DFT results

r²SCAN gives chalcopyrite CuInS2 [I-42d] a mean linear expansion coefficient α at 300 K of 8.366 ppm/°C, a thermodynamic Grüneisen parameter γth at 300 K of 1.006, a constant-pressure heat capacity at 300 K of 92.28 J/(mol K) and an entropy at 298.15 K of 133.32 J/(mol K).

GGA-PBEsol predicts that Li2Al2SiGe [P-4m2] has a mean linear expansion coefficient α at 300 K of 12.31 ppm/°C, a thermodynamic Grüneisen parameter γth at 300 K of 1.145, a constant-pressure heat capacity at 300 K of 130.20 J/(mol K) and an entropy at 298.15 K of 134.22 J/(mol K).

PET-OMAD-S (machine-learned potential) gives cubic gallium(III) nitride (GaN) (under an applied pressure of 12 GPa) a mean linear expansion coefficient α at 300 K of 2.735 ppm/°C, a thermodynamic Grüneisen parameter γth at 300 K of 0.724, a constant-pressure heat capacity at 300 K of 34.30 J/(mol K) and an entropy at 298.15 K of 32.02 J/(mol K). In experiments on GaN (P63mc) at ambient pressure, the heat capacity is 35.2 J/(mol K) and the standard entropy is 36.5 J/(mol K) (powder, 298 K, heat-capacity calorimetry). In experiments on GaN (hexagonal, P63mc) at ambient pressure, the linear thermal expansion coefficient is 5.59 10⁻⁶/K.

r²SCAN predicts that Cu3AsSe4 [P-43m, No. 215] has a mean linear expansion coefficient α at 300 K of 10.16 ppm/°C, a thermodynamic Grüneisen parameter γth at 300 K of 1.134, a constant-pressure heat capacity at 300 K of 195.04 J/(mol K) and an entropy at 298.15 K of 310.40 J/(mol K). Experimentally, Cu3AsSe4 (I-42m) has a standard entropy of 325 J/(mol K) (298 K, EMF).

GGA-PBEsol predicts that defect chalcopyrite zinc gallium telluride (ZnGa2Te4) has a mean linear expansion coefficient α at 300 K of 8.799 ppm/°C, a thermodynamic Grüneisen parameter γth at 300 K of 0.679, a constant-pressure heat capacity at 300 K of 169.19 J/(mol K) and an entropy at 298.15 K of 294.98 J/(mol K). Measurements on ZnGa2Te4 (phase not stated) find a heat capacity of 174.8 J/(mol K) (300 K, smoothed values).

GGA-PBEsol gives CaIn3Pd4 [Im-3m] a mean linear expansion coefficient α at 300 K of 18.31 ppm/°C, a thermodynamic Grüneisen parameter γth at 300 K of 2.783, a constant-pressure heat capacity at 300 K of 204.56 J/(mol K) and an entropy at 298.15 K of 342.24 J/(mol K).

GGA-PBEsol predicts that zincblende magnesium selenide (MgSe) has a mean linear expansion coefficient α at 300 K of 4.745 ppm/°C, a thermodynamic Grüneisen parameter γth at 300 K of 0.466, a constant-pressure heat capacity at 300 K of 46.08 J/(mol K) and an entropy at 298.15 K of 66.36 J/(mol K). When MgSe (phase not stated) is measured, the standard entropy is 62.8 J/(mol K) (298 K). When MgSe (rock salt, Fm-3m) is measured, the heat capacity is 47.98 J/(mol K) (298 K).

PET-OMAD-S (machine-learned potential) predicts that alpha-Ga2O3 [R-3c] has a mean linear expansion coefficient α at 300 K of 7.345 ppm/°C, a thermodynamic Grüneisen parameter γth at 300 K of 1.434, a constant-pressure heat capacity at 300 K of 95.35 J/(mol K) and an entropy at 298.15 K of 85.00 J/(mol K). Measurements on it find a linear thermal expansion coefficient of 9.347 10⁻⁶/K (along c, 273 K, constant). Measurements on Ga2O3 (C2/m) find a heat capacity of 91.8 J/(mol K) (298 K). Measurements on Ga2O3 (β, C2/m) find a standard entropy of 20.31 cal/(mol K) (298 K).

PET-OMAD-S (machine-learned potential) gives SiTeS [I212121, No. 24] a mean linear expansion coefficient α at 300 K of -8.772 ppm/°C, a thermodynamic Grüneisen parameter γth at 300 K of -0.355, a constant-pressure heat capacity at 300 K of 66.00 J/(mol K) and an entropy at 298.15 K of 97.68 J/(mol K).

GGA-PBEsol predicts that chalcopyrite copper gallium disulfide (CuGaS2) [I-42d, No. 122] has a mean linear expansion coefficient α at 300 K of 7.520 ppm/°C, a thermodynamic Grüneisen parameter γth at 300 K of 0.968, a constant-pressure heat capacity at 300 K of 90.12 J/(mol K) and an entropy at 298.15 K of 117.52 J/(mol K). Experimentally, it has a linear thermal expansion coefficient of 7.7 10⁻⁶/K and a heat capacity of 89.2 J/(mol K) (single crystal).

GGA-PBEsol predicts that CdI2-type nickel ditelluride (NiTe2) has a mean linear expansion coefficient α at 300 K of 13.15 ppm/°C, a thermodynamic Grüneisen parameter γth at 300 K of 1.321, a constant-pressure heat capacity at 300 K of 74.10 J/(mol K) and an entropy at 298.15 K of 117.39 J/(mol K). In the lab, it shows a heat capacity of 75.93 J/(mol K) (CdI2 type, 298.15 K, calorimetry) and a standard entropy of 120.3 J/(mol K) (CdI2 type, 298.15 K, relative to 0 K, zero-point entropy excluded, calorimetry).

PET-OMAD-S (machine-learned potential) gives InPO4 [I41/amd] a mean linear expansion coefficient α at 300 K of 6.892 ppm/°C, a linear thermal expansivity normal to the c-axis at 300 K of 8.042 ppm/°C, a c-axis coefficient of thermal expansion (CTE) at 300 K of 4.591 ppm/°C, a thermodynamic Grüneisen parameter γth at 300 K of 1.119, a constant-pressure heat capacity at 300 K of 103.02 J/(mol K) and an entropy at 298.15 K of 102.12 J/(mol K).

GGA-PBEsol predicts that Ni3RhSi8 [Pm-3m, No. 221] has a mean linear expansion coefficient α at 300 K of 8.751 ppm/°C, a thermodynamic Grüneisen parameter γth at 300 K of 1.675, a constant-pressure heat capacity at 300 K of 261.6 J/(mol K) and an entropy at 298.15 K of 258.6 J/(mol K).

PET-OMAD-S (machine-learned potential) gives B1 lithium chloride (LiCl) a mean linear expansion coefficient α at 300 K of 46.29 ppm/°C, a thermodynamic Grüneisen parameter γth at 300 K of 2.059, a constant-pressure heat capacity at 300 K of 49.90 J/(mol K) and an entropy at 298.15 K of 58.22 J/(mol K). Experiment gives it a linear thermal expansion coefficient of 43.8 10⁻⁶/K (293 K), a Grüneisen parameter of 1.81 (NaCl structure, from thermal data), a heat capacity of 47.99 J/(mol K) (298 K) and a standard entropy of 59.3 J/(mol K) (powder, 298.15 K, low-temperature calorimetry).

GGA-PBEsol gives B1 lanthanum monophosphide (LaP) a mean linear expansion coefficient α at 300 K of 9.002 ppm/°C, a thermodynamic Grüneisen parameter γth at 300 K of 1.442, a constant-pressure heat capacity at 300 K of 47.54 J/(mol K) and an entropy at 298.15 K of 66.26 J/(mol K). Experimentally, LaP (Fm-3m) has a heat capacity of 44.36 J/(mol K) (single crystal, 300 K, relaxation calorimetry).

r²SCAN predicts that CuAu-ordered copper aluminium diselenide (CuAlSe2) has a mean linear expansion coefficient α at 300 K of 7.752 ppm/°C, a thermodynamic Grüneisen parameter γth at 300 K of 0.962, a constant-pressure heat capacity at 300 K of 92.40 J/(mol K) and an entropy at 298.15 K of 132.56 J/(mol K).

PET-OMAD-S (machine-learned potential) gives Ti4Pt4SiGe3 [P-43m] a mean linear expansion coefficient α at 300 K of 7.524 ppm/°C, a thermodynamic Grüneisen parameter γth at 300 K of 1.634, a constant-pressure heat capacity at 300 K of 277.9 J/(mol K) and an entropy at 298.15 K of 358.1 J/(mol K).

GGA-PBEsol predicts that LaCu2Si2 [Fmmm] has a mean linear expansion coefficient α at 300 K of 10.84 ppm/°C, a thermodynamic Grüneisen parameter γth at 300 K of 1.679, a constant-pressure heat capacity at 300 K of 116.85 J/(mol K) and an entropy at 298.15 K of 149.45 J/(mol K).

r²SCAN predicts that ordered Ta0.25Nb0.75As [C2, No. 5] has a mean linear expansion coefficient α at 300 K of 6.252 ppm/°C, a thermodynamic Grüneisen parameter γth at 300 K of 1.508, a constant-pressure heat capacity at 300 K of 46.32 J/(mol K) and an entropy at 298.15 K of 56.32 J/(mol K).

PET-OMAD-S (machine-learned potential) gives CsCl-type RuGa a mean linear expansion coefficient α at 300 K of 10.59 ppm/°C, a thermodynamic Grüneisen parameter γth at 300 K of 2.241, a constant-pressure heat capacity at 300 K of 48.04 J/(mol K) and an entropy at 298.15 K of 64.54 J/(mol K).

r²SCAN predicts that rock-salt indium(II) telluride (InTe) has a mean linear expansion coefficient α at 300 K of 22.19 ppm/°C, a thermodynamic Grüneisen parameter γth at 300 K of 2.244, a constant-pressure heat capacity at 300 K of 52.08 J/(mol K) and an entropy at 298.15 K of 101.14 J/(mol K). Experimentally, InTe (I4/mcm) has a heat capacity of 50.68 J/(mol K) (298.15 K, adiabatic calorimetry) and a standard entropy of 105.7 J/(mol K) (298 K).

r²SCAN gives chalcopyrite CuBS2 a mean linear expansion coefficient α at 300 K of 8.150 ppm/°C, a thermodynamic Grüneisen parameter γth at 300 K of 1.294, a constant-pressure heat capacity at 300 K of 78.80 J/(mol K) and an entropy at 298.15 K of 81.60 J/(mol K).

PET-OMAD-S (machine-learned potential) predicts that YTi3B8 [P6/mmm, No. 191] has a mean linear expansion coefficient α at 300 K of 4.155 ppm/°C, a thermodynamic Grüneisen parameter γth at 300 K of 1.007, a constant-pressure heat capacity at 300 K of 188.2 J/(mol K) and an entropy at 298.15 K of 129.2 J/(mol K).

GGA-PBEsol gives rock-salt titanium mononitride (TiN) [Fm-3m, No. 225] a mean linear expansion coefficient α at 300 K of 6.470 ppm/°C, a thermodynamic Grüneisen parameter γth at 300 K of 1.785, a constant-pressure heat capacity at 300 K of 37.14 J/(mol K) and an entropy at 298.15 K of 29.22 J/(mol K). As measured, TiN (Fm-3m) has a linear thermal expansion coefficient of 9.3 10⁻⁶/K (cubic), a heat capacity of 37.1 J/(mol K) (298 K) and a standard entropy of 7.24 cal/(mol K) (S(298.15 K) - S(0 K)).